Simulation summary

With r2SCAN, we obtain for Ba3Rh4Zn2 (C2/m) an energy above hull of 9 meV/atom, a cohesive energy of 3.76 eV/atom, a states at Fermi level of 0.34 per eV per atom, an unenhanced Sommerfeld coefficient of 7.11 mJ/(mol K²) and a density of 7.37 g/cm³.
With r2SCAN, we obtain for co-substituted Cu2Sb (Co on 6/16 Cu sites, Ga on 2/8 Sb sites) (remark: it fails the test of stability) a volume change on forming from the elements of -11.54 %, a heat of formation of 0.0621 eV/atom and an energy above competing phases of 0.1439 eV/atom.
Calculations on Sr2CoCuSn4 (Amm2) with r2SCAN yield an energy above hull of 56 meV/atom, a cohesive energy of 3.56 eV/atom, a states at Fermi level of 0.40 per eV per atom, an unenhanced Sommerfeld coefficient of 7.60 mJ/(mol K²), a density of 6.35 g/cm³ and a formation energy with spin-orbit coupling of -0.404 eV/atom.
With r2SCAN, we obtain for SrV2O6 (Pnma) a vibrational entropy (50 K) of 10.8 J/(mol K), a vibrational entropy (100 K) of 43.2 J/(mol K), a vibrational entropy (200 K) of 113.4 J/(mol K), a vibrational entropy (298 K) of 172.8 J/(mol K), a vibrational entropy (600 K) of 303.3 J/(mol K) and a vibrational entropy (1000 K) of 411.3 J/(mol K).
With Eliashberg theory (on r²SCAN's linear response, with PBEsol's spin-orbit correction), we obtain for PtTe (R-3m) a Sommerfeld coefficient γ in r2SCAN, with any correction for spin-orbit coupling of 3.05 mJ/(mol K²), a superconducting temperature by anisotropic Eliashberg theory in r2SCAN, with any correction for spin-orbit coupling of 0.3 K, an electron-phonon coupling λ in r2SCAN, with any correction for spin-orbit coupling of 0.43, a superconducting temperature by isotropic Eliashberg theory in r2SCAN, with any correction for spin-orbit coupling of 0.3 K, a London penetration depth without defects in r2SCAN, with any correction for spin-orbit coupling of 43 nm and a coherence length without defects in r2SCAN, with any correction for spin-orbit coupling of 2860 nm. When it is measured, the Sommerfeld coefficient is 3 mJ/(mol K²) (from 0.63 to 2.3 K, from the heat capacity, on a single crystal).
Calculations on LaPtGe (I41md) with r2SCAN yield a vibrational entropy (50 K) of 23.1 J/(mol K), a vibrational entropy (100 K) of 57.3 J/(mol K), a vibrational entropy (200 K) of 102.6 J/(mol K), a vibrational entropy (298 K) of 131.1 J/(mol K), a vibrational entropy (600 K) of 182.7 J/(mol K) and a vibrational entropy (1000 K) of 220.8 J/(mol K).
Calculations on Sn5Se4S (C2/m) with r²SCAN+rVV10 yield an energy above hull of 54 meV/atom, a cohesive energy of 3.55 eV/atom, a states at Fermi level of 0.007 per eV per atom, an unenhanced Sommerfeld coefficient of 0.17 mJ/(mol K²), a density of 5.95 g/cm³ and a formation energy with spin-orbit coupling of -0.422 eV/atom.
Calculations on Eu2ZnSi2O7 (P-421m) with r2SCAN yield an energy above hull of 0.0 meV/atom, a cohesive energy of 5.89 eV/atom, a states at Fermi level of 0.05 per eV per atom, an unenhanced Sommerfeld coefficient of 1.4 mJ/(mol K²) and a density of 5.42 g/cm³.
Calculations on CoSn2 (I4/mcm) with PBEsol+DMFT yield an electronic heat capacity coefficient γ of 4.968 mJ/(mol K²).
Calculations on BiZnF6 (P-31c) with r2SCAN yield an energy above hull of 61 meV/atom, a cohesive energy of 3.44 eV/atom, a states at Fermi level of 0.36 per eV per atom, an unenhanced Sommerfeld coefficient of 6.80 mJ/(mol K²), a density of 5.58 g/cm³ and a formation energy with spin-orbit coupling of -2.235 eV/atom.
Calculations on Ta4BS5 (C2/m) with r2SCAN yield an energy above hull of 18 meV/atom, a cohesive energy of 6.43 eV/atom, a states at Fermi level of 0.20 per eV per atom, an unenhanced Sommerfeld coefficient of 4.7 mJ/(mol K²), a density of 8.46 g/cm³ and a formation energy with spin-orbit coupling of -1.149 eV/atom.
With r2SCAN, we obtain for YMg3Ni2 (C2/m) an energy above hull of 76 meV/atom, a cohesive energy of 3.23 eV/atom, a states at Fermi level of 0.53 per eV per atom, an unenhanced Sommerfeld coefficient of 7.56 mJ/(mol K²) and a density of 3.86 g/cm³.
Calculations on Ni4IrCu4 (I4/mmm) with r2SCAN yield an energy above hull of 83 meV/atom, a cohesive energy of 4.51 eV/atom, a states at Fermi level of 1.06 per eV per atom, an unenhanced Sommerfeld coefficient of 22.50 mJ/(mol K²), a density of 11.04 g/cm³ and a formation energy with spin-orbit coupling of 0.072 eV/atom.
Calculations on RhPt2 (P-3m1) with r2SCAN yield a lowest optical phonon at the zone centre (negative if imaginary) of 75.38 cm⁻¹, a mean linear thermal expansion coefficient at 300 K of 8.914 10⁻⁶/K, a thermal expansion coefficient across the c axis at 300 K of 8.207 10⁻⁶/K, a thermal expansion coefficient along the c axis at 300 K of 10.33 10⁻⁶/K, a mean Grüneisen parameter at 300 K of 2.614 and a heat capacity at constant pressure at 300 K of 77.13 J/(mol K).
With r2SCAN, we obtain for Cu3Mo2O9 (P-1) a vibrational entropy (50 K) of 32 J/(mol K), a vibrational entropy (100 K) of 95 J/(mol K), a vibrational entropy (200 K) of 216 J/(mol K), a vibrational entropy (298 K) of 312 J/(mol K), a vibrational entropy (600 K) of 518 J/(mol K) and a vibrational entropy (1000 K) of 686 J/(mol K).
With r2SCAN, we obtain for Fe2Pt6Au (C2/m) an energy above hull of 77 meV/atom, a cohesive energy of 5.39 eV/atom, a states at Fermi level of 0.68 per eV per atom, an unenhanced Sommerfeld coefficient of 14.49 mJ/(mol K²), a density of 18.2 g/cm³ and a formation energy with spin-orbit coupling of -0.176 eV/atom.